First-principles data

compound & symmetry & method & remark & result & expt. \\
\hline
Pnma SrNbO3(100) on a P42/mnm SnO2(100) substrate & - & r2SCAN+rVV10 & this method failed a lab check: work of separation & ideal work of separation (W_sep) 3.31 J/m2 & - \\
Lu12RuTa3O28 & C2 & r2SCAN & - & net magnetic moment μ 0.0 μ_B/atom & - \\
AgCu2SbSe4 & I-42m & r2SCAN+SOC & The undoped crystal's own electrons and holes change the coefficient by 10 μV/K or more up to 10²⁰ per cm³ at 300 K, up to 10²⁰ at 600 K and up to 10²¹ at 900 K, and the second set's often at heavier doping and lower temperature too. Those values, of which some even have their sign reversed, hang on the overlap, and on giving electrons and holes the same relaxation time. r2SCAN can close a real gap & intrinsic Seebeck coefficient along the a axis at 300 K -16 uV/K; intrinsic Seebeck coefficient along the a axis at 600 K -5 uV/K; intrinsic Seebeck coefficient along the a axis at 900 K 12 uV/K; undoped thermopower at 300 K with ∇T along c 14 uV/K; undoped thermopower at 600 K with ∇T along c 42 uV/K; undoped thermopower at 900 K with ∇T along c 72 uV/K & - \\
Ba9Nb2O(CN2)N8 & P-1 & r2SCAN shifted to the HSE06 gap & - & refractive index n (λ → ∞) 2.32; optical dielectric constant 5.38; refractive index at 589 nm 2.46; long-wavelength birefringence 0.093; birefringence at a wavelength of 589 nm 0.104; Abbe number Vd 10 & - \\
Sr5MnN5 & C2/m & r2SCAN & - & average volume of strontium atoms by Bader partitioning 22.7 Å3; average volume of manganese atoms by Bader partitioning 7.9 Å3; average volume of nitrogen atoms by Bader partitioning 19.5 Å3 & - \\
Hf2InC MAX phase & P63/mmc & r2SCAN & - & phonon-induced electrical resistivity parallel to the basal plane at 300 K 9.087 μΩ·cm; 300 K lattice-scattering resistivity along c 44.97 μΩ·cm; electron-phonon coupling parameter 0.173; electron mean free path λ (300 K) 16.43 nm & resistivity 20 μΩ cm (polycrystal, 295 K) \\
Sc3AsOS & P21/m & r2SCAN & - & dNN(Sc–O) 2.06 Å; dNN(Sc–S) 2.58 Å; dNN(Sc–As) 2.66 Å & - \\
Rh5Ir4Cu & P4/mmm & r2SCAN & - & Re(ε) at 633 nm -30; imaginary part of the dielectric function at 633 nm 38 & - \\